Q: What does r²SCAN give for TiVO4 (#119)?
A: The lattice parameter a is 3.753 angstrom, the c-axis lattice parameter is 9.448 angstrom, the mass density is 4.062 g cm⁻³, the nearest-neighbor distance averaged over all atoms is 1.917 angstrom, the shortest Ti–X distance (X in the first shell) is 1.923 angstrom and the distance from titanium to the furthest atom in its first coordination sphere is 2.007 angstrom.

Task: estimate the PBEsol result for HfTiMoCo (P4mm).
Answer: lattice parameter a 3.127 angstrom, c-axis lattice parameter 6.218 angstrom, mass density 10.41 g cm⁻³ and nearest-neighbor distance averaged over all atoms 2.667 angstrom

Q: What does r²SCAN give for Ba3Sr3Ir3Al2Ga (Cm) (+1.6% uniaxial strain along [010])?
A: The lattice parameter a is 7.430 angstrom, the lattice constant b is 13.19 angstrom, the c-axis lattice parameter is 8.999 angstrom, the mass density is 5.391 g cm⁻³, the nearest-neighbor distance averaged over all atoms is 2.881 angstrom and the shortest Al–X distance (X in the first shell) is 2.484 angstrom.

Q: What does r²SCAN give for Sn3GeTe4 (#13) (uniaxial strain ε = +1.5% along [001])?
A: The lattice parameter a is 7.669 angstrom, the lattice constant b is 8.962 angstrom, the c-axis lattice parameter is 7.798 angstrom, the mass density is 6.176 g cm⁻³, the nearest-neighbor distance averaged over all atoms is 2.994 angstrom and the shortest Sn–X distance (X in the first shell) is 3.053 angstrom.

Q: What does r²SCAN give for HfCoNiSi3 (#160) (external pressure of 8 GPa)?
A: The lattice parameter a is 3.808 angstrom, the c-axis lattice parameter is 19.80 angstrom, the mass density is 7.617 g cm⁻³, the nearest-neighbor distance averaged over all atoms is 2.312 angstrom, the shortest Co–X distance (X in the first shell) is 2.293 angstrom and the distance from cobalt to the furthest atom in its first coordination sphere is 2.512 angstrom.

Q: What does PBEsol give for orthorhombic YFeO3 (#62)?
A: The lattice parameter a is 5.610 angstrom, the lattice constant b is 7.516 angstrom and the c-axis lattice parameter is 5.220 angstrom.
As measured, it has a = 5.601, b = 7.613, c = 5.285 Å (295 K, powder XRD, on the paper's own axes).

Task: estimate the PBEsol result for Ta3B2 (#127).
Answer: lattice parameter a 6.159 angstrom, c-axis lattice parameter 3.269 angstrom, mass density 15.12 g cm⁻³ and nearest-neighbor distance averaged over all atoms 2.233 angstrom
When it is measured, a = 6.184, c = 3.286 Å (tetragonal, U3Si2 type) and the density is 14.923 g/cm³ (X-ray density).

Task: estimate the rVV10 result for C3H5N3O8 (#36).
Answer: lattice parameter a 14.06 angstrom, mass density 1.841 g cm⁻³ and nearest-neighbor distance averaged over all atoms 1.191 angstrom
Measurements on it find a = 14.046, b = 9.607, c = 5.903 Å (293 K, diffraction, on the paper's own axes).

Task: estimate the r²SCAN result for Sr2IrPtN2 (Pmmm).
Answer: lattice parameter a 3.754 angstrom, lattice constant b 3.824 angstrom, c-axis lattice parameter 7.798 angstrom, mass density 8.761 g cm⁻³ and nearest-neighbor distance averaged over all atoms 2.169 angstrom

Task: estimate the HSE06 result for Ta5Ge3 (I4/mcm).
Answer: lattice parameter a 6.617 angstrom and c-axis lattice parameter 12.023 angstrom
As measured, it has a = 6.6, c = 12.01 Å (α, tetragonal).

Q: What does PBEsol give for Fe4Ir (#87)?
A: The lattice parameter a is 6.447 angstrom, the c-axis lattice parameter is 2.835 angstrom, the mass density is 11.71 g cm⁻³ and the nearest-neighbor distance averaged over all atoms is 2.459 angstrom.

Q: What does r²SCAN give for TiMoAlC (P63mc)?
A: The lattice parameter a is 3.016 angstrom and the c-axis lattice parameter is 13.58 angstrom.

Task: estimate the PBEsol result for Nd3SrN (Pm-3m).
Answer: lattice parameter a 5.079 angstrom, mass density 6.774 g cm⁻³ and nearest-neighbor distance averaged over all atoms 2.750 angstrom

Task: estimate the r²SCAN result for RbNaMgO2 (#15) ((001) in-plane biaxial strain of +3%).
Answer: lattice parameter a 6.942 angstrom, lattice constant b 10.39 angstrom, c-axis lattice parameter 5.499 angstrom, mass density 3.325 g cm⁻³, nearest-neighbor distance averaged over all atoms 2.264 angstrom and shortest Rb–X distance (X in the first shell) 2.935 angstrom

Q: What does r2SCAN0 give for Ag4V2O7 (#61)?
A: The lattice parameter a is 10.759 angstrom, the lattice constant b is 14.125 angstrom and the c-axis lattice parameter is 18.773 angstrom.

Q: What does PBEsol give for a Gd-for-Y substitution (Gd_Y) (site 1 of 2) in YSi3 (#139) (1-in-8 replacement)?
A: The lattice parameter a is 7.145 angstrom, the c-axis lattice parameter is 10.74 angstrom, the average of the 12 shortest interatomic distances from the doping site is 2.986 angstrom and the ΔV_atom/V_atom is 0.065 %.

Task: estimate the r²SCAN result for Al4NP2Sb (#6) (46% unlike-species pairs, Pm ordering).
Answer: lattice parameter a 6.573 angstrom, lattice constant b 3.720 angstrom, c-axis lattice parameter 6.679 angstrom, mass density 3.297 g cm⁻³ and nearest-neighbor distance averaged over all atoms 2.178 angstrom

Q: What does r²SCAN give for Ga4Al3P3Sb4 (#160) ((0001) in-plane biaxial strain of +0.8%)?
A: The lattice parameter a is 4.181 angstrom, the c-axis lattice parameter is 70.95 angstrom, the mass density is 4.359 g cm⁻³, the nearest-neighbor distance averaged over all atoms is 2.481 angstrom, the shortest Sb–X distance (X in the first shell) is 2.598 angstrom and the distance from antimony to the furthest atom in its first coordination sphere is 2.674 angstrom.

Task: estimate the r²SCAN result for ZnIn3AsTe4 (#1).
Answer: lattice parameter a 7.582 angstrom, lattice constant b 7.590 angstrom, c-axis lattice parameter 11.60 angstrom, mass density 5.555 g cm⁻³ and nearest-neighbor distance averaged over all atoms 2.645 angstrom

Task: estimate the PBE result for LiSrBO3 (#14).
Answer: lattice parameter a 6.666 angstrom, lattice constant b 6.680 angstrom, c-axis lattice parameter 7.880 angstrom and ∠(a, c) 123.90 °
In the lab, LiSrBO3 (P21/c) shows a = 6.476, b = 6.684 Å (diffraction, on the paper's own axes).

Q: What does r²SCAN give for a Ge-for-Sn substitution (Ge_Sn) in Cu2Sn (#129) (1-in-8 replacement)?
A: The lattice parameter a is 3.882 angstrom, the c-axis lattice parameter is 6.150 angstrom, the average of the 9 shortest interatomic distances from the doping site is 2.641 angstrom and the ΔV_atom/V_atom is -1.582 %.

Task: estimate the PBEsol result for NiCo6Ge (#187) ((0001) in-plane biaxial strain of +1.5%).
Answer: lattice parameter a 5.034 angstrom, c-axis lattice parameter 3.972 angstrom, mass density 9.239 g cm⁻³, nearest-neighbor distance averaged over all atoms 2.458 angstrom, shortest Co–X distance (X in the first shell) 2.455 angstrom and distance from cobalt to the furthest atom in its first coordination sphere 2.553 angstrom

Q: What does r²SCAN give for NbRhNi4 (#216)?
A: The lattice parameter a is 6.598 angstrom.

Q: What does PBEsol give for FePdS2 (#187) (uniaxial strain ε = -1% along [0001])?
A: The lattice parameter a is 3.065 angstrom, the mass density is 6.420 g cm⁻³, the nearest-neighbor distance averaged over all atoms is 2.232 angstrom, the distance from sulfur to the furthest atom in its first coordination sphere is 2.247 angstrom and the average strain perpendicular to the loading direction is 0.328 %.

Task: estimate the PBEsol result for Fe3CoPt2Ni2 (#47) (uniaxial strain ε = -0.75% along [100]).
Answer: lattice parameter a 3.626 angstrom, lattice constant b 3.681 angstrom, c-axis lattice parameter 7.191 angstrom, mass density 12.70 g cm⁻³, nearest-neighbor distance averaged over all atoms 2.546 angstrom and shortest Fe–X distance (X in the first shell) 2.532 angstrom

Task: estimate the HSE06 result for K3Ta2AsSe11 (Cc).
Answer: lattice parameter a 15.122 angstrom, lattice constant b 13.422 angstrom, c-axis lattice parameter 10.080 angstrom and ∠(a, c) 99.34 °

Task: estimate the r2SCAN0 result for Ba3NiTa2O9 (#164).
Answer: lattice parameter a 5.736 angstrom and c-axis lattice parameter 7.057 angstrom
Experiment gives Ba3NiTa2O9 (P-3m1) a = 5.755, c = 7.075 Å (diffraction).

Task: estimate the r²SCAN result for W3B2 (#127).
Answer: lattice parameter a 6.031 angstrom and c-axis lattice parameter 3.155 angstrom

Task: estimate the r²SCAN result for ZnTa2O6 (P42/mnm).
Answer: lattice parameter a 4.739 angstrom, c-axis lattice parameter 9.189 angstrom, mass density 8.420 g cm⁻³ and nearest-neighbor distance averaged over all atoms 1.993 angstrom

Task: estimate the r²SCAN result for Pt2Ag (P-3m1).
Answer: lattice parameter a 2.775 angstrom, c-axis lattice parameter 7.087 angstrom, mass density 17.50 g cm⁻³, nearest-neighbor distance averaged over all atoms 2.775 angstrom and mean Pt–neighbor distance (12 nearest neighbors) 2.813 angstrom

Task: estimate the r²SCAN result for a Cr-for-W substitution (Cr_W) in WPd3Cu2 (#123) (1-in-4 replacement).
Answer: lattice parameter a 2.775 angstrom, c-axis lattice parameter 10.73 angstrom, average of the 12 shortest interatomic distances from the doping site 2.738 angstrom and ΔV_atom/V_atom -0.471 %

Task: estimate the r²SCAN result for HgBe4S5 (I-4m2) (-1% uniaxial strain along [110]).
Answer: lattice parameter a 3.520 angstrom, c-axis lattice parameter 26.27 angstrom, mass density 4.050 g cm⁻³, nearest-neighbor distance averaged over all atoms 2.159 angstrom, shortest Be–X distance (X in the first shell) 2.105 angstrom and distance from beryllium to the furthest atom in its first coordination sphere 2.133 angstrom